DFT results

r²SCAN run on orthorhombic Rh8SnSb2 [Immm, No. 71] finished: ωp = 2.72 eV, rms Fermi velocity ⟨v_F²⟩^(1/2) = 3.02 ×10⁵ m/s, interconnect figure of merit ρλ = 22.6 ×10⁻¹⁶ Ω m², lowest Drude plasma frequency = 2.45 eV, maximum plasma energy ħω_p = 2.95 eV, product of bulk resistivity and mean free path (ρ0λ) along the optimal axis = 20.3 ×10⁻¹⁶ Ω m²
r2SCAN+rVV10+SOC run on tetragonal CaH2 [P4/nmm, No. 129] finished: average volume per atom = 12.0 Å³/atom [lab value: CaH2 (Pnma): volume 11.98 Å³/atom (diffraction)]
r2SCAN+rVV10 shifted to the HSE06 gap run on orthorhombic C4H10AuO2PSe2 [Iba2, No. 45] finished: long-wavelength limit of the optical refractive index n∞ = 2.00, high-frequency relative permittivity = 4.01, refractive index at 589 nm = 2.15, double refraction at long wavelengths = 0.233, optical anisotropy Δn (589 nm) = 0.471, absorption threshold for vertical transitions at α = 1 μm⁻¹ = 2.51 eV
GGA-PBEsol run on tetragonal MoIr5Al4 [P4/mmm, No. 123] finished: E_form = -0.79 eV per atom
r2SCAN+rVV10 run on TlF [P4/nmm] finished: in-plane (ab) hole effective mass = 2.4 m_0, effective mass of holes in the c direction = 1.6 m_0
r²SCAN run on tetragonal CaGeSe2 [P4/mmm, No. 123] finished: calculated smallest valence-to-conduction band separation at the same k-point = 0.58 eV
PET-MAD-S 1.6 (machine-learned potential) run on orthorhombic Ta5W6Mo [Immm, No. 71], neutral tantalum on the tungsten site (next to 1 Mo and 7 Ta), 24-atom cell, from the pure elements finished: defect formation energy = 0.10 eV
r²SCAN run on monoclinic Y3NiGe3 [C2/m, No. 12] finished: ρλ along the worst axis = 33.0 ×10⁻¹⁶ Ω m²
r²SCAN run on cubic AuIn7 [Fm-3m, No. 225] finished: Fermi-level DOS projected onto Au 5d orbitals (per eV per Au atom) = 0.079, Fermi-level DOS projected onto In 5s orbitals (per eV per In atom) = 0.12, Fermi-level DOS projected onto In 5p orbitals (per eV per In atom) = 0.26
GGA-PBEsol run on (10-10)-oriented trigonal Zn6Se5Te surface [P31m, No. 157], 12.1 Å film finished: E_vac − E_CBM = 3.79 eV
r²SCAN run on orthorhombic Sr2Ni2In [Immm, No. 71] finished: density of states at the Fermi energy = 0.68 per eV per atom
r²SCAN run on Nd2GeO5 [P21/c] finished: E_form = -3.07 eV per atom